Calculated properties

With DFT-r2SCAN, we obtain for wurtzite ZnTe (P63mc) (at 6 GPa) a reciprocal of the direction-averaged inverse hole effective mass of 0.296 m_e. In the lab, ZnTe (F-43m) at ambient pressure shows a hole mass of 0.65 m_e (298 K).

Calculations on EuGe2-type CaSi2 (P-3m1) with DFT-PBEsol yield a formation energy of -0.41 eV/atom. When CaSi2 (C12, R-3m) is measured, the formation enthalpy is -151 kJ/mol (298 K).

Calculations on cubic K2SiF6 (Fm-3m, no. 225) with G₀W₀@r2SCAN yield a lowest direct E_g^QP (G0W0 from r2SCAN) of 13.16 eV and a smallest vertical gap minus band gap by single-shot GW on r2SCAN orbitals of 0.00 eV. In the lab, it shows an optical gap of 9.6 eV (powder, 7.3 K, exciton peak in synchrotron VUV luminescence excitation spectrum).

With DFT-PBEsol, we obtain for Rb2KTbF6 (R3, no. 146) a largest squared coupling factor of the thickness-shear mode of 16.4 % and a highest e31,f of a substrate-clamped film of 0.60 C/m².

Calculations on ScAlSi (Cmcm, no. 63) with DFT-r2SCAN yield a net magnetization of 0.00 μ_B/atom.

With DFT-PBE, we obtain for Ta3W5ReRu (P4mm, no. 99) (wavelength: 633, thickness: 10) a spectrally averaged (700–1350 nm) volume-normalised absorption of a small nanosphere in water of 3.5 μm² per μm³ and a ⟨ε_2^inter⟩ (λ = 800–2500 nm) of 61.5.

With DFT-r2SCAN, we obtain for NbBO4 (I41/a) a D_calc of 5.68 g/cm3, an E_compound − E_competing phases of 196 meV per atom and an E_coh per atom of 6.60 eV/atom. In experiments on NbBO4 (zircon type, I41/amd), the density is 5.27 g/cm³ (X-ray density).

With r2SCAN with independent particles and HSE06's gap, at long wavelengths, we obtain for wurtzite GaAs (P63mc) (gap: HSE06, wavelength: 589, thickness: 500) a static refractive index in the independent-particle approximation of 3.20 and a zero-frequency birefringence at the independent-particle level of 0.040. In the lab, GaAs (F-43m) shows a refractive index of 3.4 (at 1360 nm).

With DFT-PBEsol, we obtain for AgCu2Al (P-6m2, no. 187) a lowest zone-centre optic mode frequency (negative when imaginary) of 122.8 cm-1.

With DFT-r2SCAN, we obtain for Zr3Fe (C2/m, no. 12) a formation energy of 0.00 eV/atom.

With DFT-PBEsol, we obtain for LaCuCd (P-62m, no. 189) a net magnetization of 0.00 μ_B/atom.

With r2SCAN+rVV10, we obtain for Tl2PdBr5Cl (Cm, no. 8) a formation energy of -0.71 eV/atom.